HSE run on UPu2F8 [C2/m] finished: sizes of the largest moments within atomic spheres (Pu) = 4.76 μB, sizes of the largest moments within atomic spheres (U) = 2.47 μB
r²SCAN+rVV10 run on AlSiAsSe [P3m1], at 300 K finished: median speed (heat carriers along the best direction) = 2.3 km/s, median lifetime (heat carriers along the best direction) = 41 ps
r²SCAN with HSE06 band edges run on Mg3Al2Si3O12 [Ia-3d], vacant magnesium site (Va_Mg) (remark: further charges may be stable) finished: unpaired electrons (charge +2) = 0.00, unpaired electrons (charge 0) = 0.00, unpaired electrons (charge -1) = 1, unpaired electrons (charge -2) = 0.00
r²SCAN+SOC run on C17H23Cl2N3O2Zn [P1] finished: r2SCAN gap with the coupling = 2.89 eV
r²SCAN run on MgTi2Au [P42/mmc] finished: density = 7.71 g/cm³, energy above competing phases = 110 meV/atom, cohesive energy = 3.92 eV/atom, states at Fermi level = 0.84 per eV per atom
r²SCAN+U run on Ba2CoWO6 [Fm-3m] finished: volume = 13.4 Å³ per atom [experiment: volume = 13.30 Å³/atom (diffraction)]
r²SCAN+rVV10 run on tin disulfide (0001)/ScPtSb (110) junction finished: work of separation = 0.903 J/m², shortest distance across = 2.41 Å, interface dipole = 1.29 eV
r²SCAN run on V2MoSe4Te2 [P3m1] (remark: doubtful: it includes the strain energy of another functional's geometry) finished: formation energy = -0.64 eV per atom
r²SCAN run on La2MnCo17Ge4Si4 [Fmmm] finished: density = 7.99 g/cm³, energy above competing phases = 71 meV/atom, cohesive energy = 4.78 eV/atom, states at Fermi level = 0.49 per eV per atom
r²SCAN run on SmCoSi2 [Cmcm] finished: field gradient Vzz (Co) = -0.60 ×10²¹ V/m², field gradient's asymmetry (Co) = 0.55, quadrupole coupling size (Co) = 6.13 MHz, highest NQR line (Co) = 1.27 MHz
r²SCAN+U run on Ra2LaMoO6 [C2/m] finished: distance to the next valence band of its spin = 1.54 eV
r²SCAN run on Y2Ni3PtIn2 [P3m1] finished: states at the Fermi level = 0.67 per eV per atom
r²SCAN run on ordered Zr2In0.5Ga0.5C [P-6m2] finished: elastic constant (C11) = 273 GPa, elastic constant (C12) = 69.5 GPa, elastic constant (C13) = 66.7 GPa, elastic constant (C33) = 235 GPa, elastic constant (C44) = 82.6 GPa
r²SCAN+rVV10 run on Li8NpTe6 [R-3] finished: energy above hull = 43 meV/atom, cohesive energy = 3.33 eV/atom, density = 4.71 g/cm³, formation energy with spin-orbit coupling = -1.133 eV/atom
r²SCAN run on Ba2Ir3O9 [I23], (110) surface, ending in O over Ir finished: work function = 3.95 eV
GGA-PBEsol run on Hf2RePt [P4/mmm] (remark: doubtful: differences from other cells or methods may come from unequal k-meshes, smearings or other settings) finished: elastic constant C44 = 83.85 GPa
r²SCAN+rVV10 run on Cs3Sc3NpS8 [R-3m] finished: nearest neighbours (Sc–S) = 2.61 Å, nearest neighbours (Np–S) = 2.69 Å, nearest neighbours (Cs–S) = 3.44 Å
r²SCAN+SOC run on Cu2MgMnS4 [I-42m] finished: spin magnetisation = 0.23 T
HSE run on ZrZn [Pm-3m], Cu substituting for Zn, 1 in 16 (remark: doubtful: it includes the strain energy of another functional's geometry) finished: substitution energy = 0.51 eV
r²SCAN run on CaGdNi2Al4 [Amm2] finished: states at the Fermi level = 0.48 per eV per atom
r²SCAN+rVV10 run on AgPuI4 [P2/m] finished: net magnetic moment = 0.00 μB per atom
r²SCAN+rVV10 run on Pm-3m PrCd(111) on P21/c ZrO2(110) finished: shortest distance across = 2.34 Å, interface dipole = -0.00440 eV
r²SCAN+rVV10 run on C6H8ClN3O5 [P-1] finished: mean Bader charge (C) = 0.14 e, mean Bader charge (H) = 0.36 e, mean Bader charge (O) = -1.08 e, mean Bader charge (N) = -0.52 e, mean Bader charge (Cl) = 3.29 e
r²SCAN+rVV10 shifted to the HSE06 gap run on AlOCl [Pmmn] finished: refractive index at long wavelengths = 1.74, electronic permittivity = 3.03, refractive index at 589 nm = 1.76, birefringence at long wavelengths = 0.112, birefringence at 589 nm = 0.118, Abbe number = 63
HSE run on AuSbTeO6 [P-31c] finished: calculated least direct gap = 0.48 eV, calculated band gap with spin-orbit coupling = 0.25 eV, calculated least direct gap with spin-orbit coupling = 0.25 eV
r²SCAN with HSE06 band edges run on Ti2Pd3/silicon (001) (remark: this method failed its lab check) finished: electron barrier = 0.50 eV, hole barrier = 0.62 eV
HSE run on amorphous SrTiO3, In on Ti's site, mean over sites (remark: this method missed its lab check; a learned potential made the glass; only 2 of 6 sites gave a value) finished: vertical level above valence band (charge -1 to 0) = 0.05 eV, vertical level below conduction band (charge -1 to 0) = 4.85 eV, vertical level above valence band (charge -2 to -3) = 4.28 eV, vertical level below conduction band (charge -2 to -3) = 0.70 eV
HSE06+SOC run on Ba2WO5 [Pnma], CB electrons finished: Seebeck coefficient at 900 K (doping 1e+18 per cm³) = -735 μV/K, Seebeck coefficient at 900 K (doping 1e+19 per cm³) = -537 μV/K, Seebeck coefficient at 900 K (doping 1e+20 per cm³) = -338 μV/K, Seebeck coefficient at 900 K (doping 1e+21 per cm³) = -131 μV/K
r²SCAN+U run on Na2CeVF8 [P2/m] finished: field gradient Vzz (Na) = 1.17 ×10²¹ V/m², field gradient's asymmetry (Na) = 0.48, quadrupole coupling size (Na) = 2.94 MHz, highest NQR line (Na) = 1.52 MHz, field gradient Vzz (V) = 8.98 ×10²¹ V/m², field gradient's asymmetry (V) = 0.46
HSE run on Th4Fe13Sn5 [P4/mbm] finished: calculated band gap = 0.00 eV
r²SCAN run on Sc5Co2Al4 [Pbam] finished: formation energy = -0.46 eV per atom
r²SCAN run on Sr5Ge2N6 [C2/c], (11-1)-oriented surface, Sr-terminated, with N beneath finished: surface energy = 0.86 J/m²